Silver
Atomic electron affinity: 1.30 eV

Mercury
Atomic electron affinity: no stable anion